Values from experiment

In the laboratory, V2ZnO4 (spinel structure, Fd-3m, Z = 8) shows a cell volume V of 590.6 Å³. In the laboratory, FeP4 (C2/c, Z = 8, diffraction) shows a cell volume V of 582.1 Å³.